Laboratory data

compound	cell volume V (experimental) [Å³]
C2H3O3 (P-1, 32 atoms per cell, 293 K, diffraction)	277.5
Co3TeO6 (R3, hexagonal axes, 30 atoms per cell, single crystal, 297 K, single-crystal X-ray diffraction)	322.9